Task: estimate the PBEsol, harmonic result for lithium periodate (LiIO4) (P2/c).
Answer: ratio of the lowest phonon gap's upper edge to its lower (1 if there is no gap) by PBEsol 1.14, zero-point energy by PBEsol 70.7 meV per atom, vibrational entropy at 298 K by PBEsol 110.4 J/(mol K) and harmonic heat capacity at 298 K by PBEsol 111.6 J/(mol K)

Task: estimate the DFT (LDA) result for rocksalt niobium carbide (NbC) (6 GPa).
Answer: mean linear thermal expansion coefficient at 300 K 4.820 10⁻⁶/K, mean Grüneisen parameter at 300 K 1.835, heat capacity at constant pressure at 300 K 36.60 J/(mol K) and entropy at 298.15 K 33.32 J/(mol K)
Experimentally, NbC (Fm-3m) at ambient pressure has a heat capacity of 37.32 J/(mol K) (300 K) and a standard entropy of 35.1 J/(mol K) (298 K). Experimentally, NbC (fcc, Fm-3m) at ambient pressure has a linear thermal expansion coefficient of 6.7 10⁻⁶/K.

Q: What does a learned potential, harmonic, on a structure that the potential relaxed and DFT didn't give for Ca₂BiI (R-3m)?
A: The ratio of the lowest phonon gap's upper edge to its lower (1 if there is no gap) by a learned potential is 1.67, the zero-point energy by a learned potential is 19.9 meV per atom and the vibrational entropy at 298 K by a learned potential is 184.8 J/(mol K).

Q: What does DFT-PBEsol give for HgZnTe2 (P3m1)?
A: The lowest optical phonon at the zone centre (negative if imaginary) is 23.71 cm⁻¹, the mean linear thermal expansion coefficient at 300 K is 5.868 10⁻⁶/K, the thermal expansion coefficient across the c axis at 300 K is 5.365 10⁻⁶/K, the thermal expansion coefficient along the c axis at 300 K is 6.874 10⁻⁶/K, the mean Grüneisen parameter at 300 K is 0.606 and the heat capacity at constant pressure at 300 K is 97.56 J/(mol K).

Task: estimate the PET-OMAD-S (machine-learned potential) result for BGaP₂ (P-4m2).
Answer: lowest optical phonon at the zone centre (negative if imaginary) 157.6 cm⁻¹, mean linear thermal expansion coefficient at 300 K 4.656 10⁻⁶/K, thermal expansion coefficient across the c axis at 300 K 2.928 10⁻⁶/K, thermal expansion coefficient along the c axis at 300 K 8.113 10⁻⁶/K, mean Grüneisen parameter at 300 K 0.774 and heat capacity at constant pressure at 300 K 77.00 J/(mol K)

Task: estimate the PET-MAD, quasi-harmonic to first order, at constant pressure (on a structure that the potential relaxed and DFT didn't) result for Ba(OH)₂·H₂O (Pm).
Answer: heat capacity at constant pressure at 300 K by a learned potential 116.8 J/(mol K)

Task: estimate the PET-OMAD-S (machine-learned potential) result for antifluorite magnesium stannide (Mg2Sn) (Fm-3m).
Answer: mean linear thermal expansion coefficient at 300 K 17.18 10⁻⁶/K, mean Grüneisen parameter at 300 K 1.424, heat capacity at constant pressure at 300 K 72.54 J/(mol K) and entropy at 298.15 K 108.12 J/(mol K)
As measured, it has a linear thermal expansion coefficient of 15 10⁻⁶/K (293 K), a Grüneisen parameter of 1.27 (high-temperature value, thermal expansion), a heat capacity of 72.5 J/(mol K) (300 K) and a standard entropy of 24.25 cal/(mol K) (298 K).

Q: What does a learned potential, quasi-harmonic to first order, at constant pressure, on a structure that the potential relaxed and DFT didn't give for L12 Zr₃In?
A: The heat capacity at constant pressure at 300 K by a learned potential is 96.8 J/(mol K).

Task: estimate the a learned potential, harmonic, at constant volume, on a structure that the potential relaxed and DFT didn't result for Ni₂BeZn₂ (I4/mmm) (element: Be).
Answer: harmonic heat capacity at 298 K by a learned potential 110.5 J/(mol K)

Q: What does PET-OMat, harmonic (on a structure that the potential relaxed and DFT didn't) give for ordered Cs₀.₅K₀.₅USi₂O₇ (Amm2)?
A: The ratio of the lowest phonon gap's upper edge to its lower (1 if there is no gap) by a learned potential is 1.03, the zero-point energy by a learned potential is 74.6 meV per atom, the vibrational entropy at 298 K by a learned potential is 238 J/(mol K) and the harmonic heat capacity at 298 K by a learned potential is 199 J/(mol K).

Q: What does PBEsol, harmonic, at constant volume give for KAuTe₂ (P4/mbm) (element: K)?
A: The harmonic heat capacity at 298 K by PBEsol is 97.6 J/(mol K).

Task: estimate the PET-OMat, anharmonic (SCPH), at 300 K, on a structure that the potential relaxed and DFT didn't result for Th₃ScPb₃Bi (R3m) (temperature: 300).
Answer: volume at 300 K by SCPH in a learned potential 32.67 Å³ per atom and vibrational entropy at 300 K by SCPH in a learned potential 389.6 J/(mol K)

Q: What does harmonic phonons (r2SCAN+U, with PBEsol+U's Born charges) give for Li₂CoO₃ (Fddd)?
A: The ratio of the lowest phonon gap's upper edge to its lower (1 if there is no gap) by r2SCAN+U is 1, the zero-point energy by r2SCAN+U is 78.6 meV per atom, the vibrational entropy at 298 K by r2SCAN+U is 78.0 J/(mol K) and the harmonic heat capacity at 298 K by r2SCAN+U is 106.2 J/(mol K).

Task: estimate the PBEsol, harmonic result for Li₄(O₂)F₃ (R-3m).
Answer: ratio of the lowest phonon gap's upper edge to its lower (1 if there is no gap) by PBEsol 1.74, zero-point energy by PBEsol 62.4 meV per atom and vibrational entropy at 298 K by PBEsol 168.3 J/(mol K)

Q: What does PET-OMAD-S (machine-learned potential) give for CaSe (P63/mmc)?
A: The entropy at 298.15 K is 72.76 J/(mol K).
When CaSe (B1, Fm-3m) is measured, the standard entropy is 67 J/(mol K) (298.15 K).

Task: estimate the PBEsol, harmonic result for CaMg₄GeSi₂ (P4/mmm) (element: Ca).
Answer: ratio of the lowest phonon gap's upper edge to its lower (1 if there is no gap) by PBEsol 1.26, zero-point energy by PBEsol 37.4 meV per atom, vibrational entropy at 298 K by PBEsol 235.2 J/(mol K), harmonic heat capacity at 298 K by PBEsol 182.4 J/(mol K), mean frequency of Ca's vibrations by PBEsol 116 cm⁻¹ and root-mean-square displacement of Ca along one axis at 298 K by PBEsol 0.129 Å

Q: What does PET-OMAD-S (machine-learned potential) give for TaSiC₂ (P3m1)?
A: The lowest optical phonon at the zone centre (negative if imaginary) is 133.5 cm⁻¹, the mean linear thermal expansion coefficient at 300 K is 2.865 10⁻⁶/K, the mean Grüneisen parameter at 300 K is 0.741, the heat capacity at constant pressure at 300 K is 68.12 J/(mol K) and the entropy at 298.15 K is 65.48 J/(mol K).

Task: estimate the DFT-PBEsol result for ScGaN2 (P3m1).
Answer: lowest optical phonon at the zone centre (negative if imaginary) 144.7 cm⁻¹, mean linear thermal expansion coefficient at 300 K 3.565 10⁻⁶/K, mean Grüneisen parameter at 300 K 0.696, heat capacity at constant pressure at 300 K 73.96 J/(mol K) and entropy at 298.15 K 70.36 J/(mol K)

Task: estimate the PBEsol, quasi-harmonic to first order, at constant pressure result for Li₄Ni₃Zn₃ (R3m).
Answer: heat capacity at constant pressure at 300 K by PBEsol 228 J/(mol K)

Task: estimate the DFT-PBEsol result for MoSTe (F-43m).
Answer: lowest optical phonon at the zone centre (negative if imaginary) 84.64 cm⁻¹, mean linear thermal expansion coefficient at 300 K 8.595 10⁻⁶/K, mean Grüneisen parameter at 300 K 0.913, heat capacity at constant pressure at 300 K 69.78 J/(mol K) and entropy at 298.15 K 97.35 J/(mol K)

Task: estimate the DFT-PBEsol result for TiAl3-type TaGa₃.
Answer: entropy at 298.15 K 137.60 J/(mol K)

Q: What does PBEsol, harmonic, at constant volume give for PtGeS (R3)?
A: The harmonic heat capacity at 298 K by PBEsol is 67.2 J/(mol K).

Q: What does DFT-PBEsol give for ordered Cd₀.₇₅Hg₀.₂₅S (Cm)?
A: The mean linear thermal expansion coefficient at 300 K is 2.703 10⁻⁶/K, the mean Grüneisen parameter at 300 K is 0.321, the heat capacity at constant pressure at 300 K is 46.50 J/(mol K) and the entropy at 298.15 K is 76.66 J/(mol K).

Task: estimate the PET-OMAD-S (machine-learned potential) result for half-Heusler TiNiSn (F-43m).
Answer: mean linear thermal expansion coefficient at 300 K 9.024 10⁻⁶/K, mean Grüneisen parameter at 300 K 1.481, heat capacity at constant pressure at 300 K 69.96 J/(mol K) and entropy at 298.15 K 87.54 J/(mol K)
When it is measured, the linear thermal expansion coefficient is 10.3 10⁻⁶/K (cubic half-Heusler, 295 K, temperature-dependent powder X-ray diffraction).